Q: What does r2SCAN meta-GGA give for Np₂Li₃NaS₆ (space group C2/m)?
A: The volume is 20.7 Å3/atom.

Q: What does r2SCAN+rVV10 give for Pt₃ZrGe₂Si₂ (space group Pm)?
A: The volume is 16.7 Å3/atom.

Task: estimate the HSE06 hybrid DFT result for PbCsBr₂Cl (space group Cmc2₁).
Answer: volume 38.2 Å3/atom

Q: What does r2SCAN meta-GGA give for B₄P₃Sb (space group P3m1) (uniaxial strain ε = +1% along [1-100])?
A: The volume is 13.3 Å3/atom.

As measured, CoB (Pnma) has a volume of 7.86 Å³/atom (diffraction).
Q: What does DFT (PBEsol) give for CoB (space group Pnma)?
A: The volume is 7.5 Å3/atom.

Task: estimate the r2SCAN meta-GGA result for InCu₃S₄ (space group I-42m).
Answer: volume 19.1 Å3/atom

Task: estimate the r2SCAN meta-GGA result for Hf3Mn2Ga4 (space group C2/m).
Answer: volume 16.9 Å3/atom

Task: estimate the HSE06 hybrid DFT result for Ga₄BAs₃Sb₂ (space group Cm).
Answer: volume 22.9 Å3/atom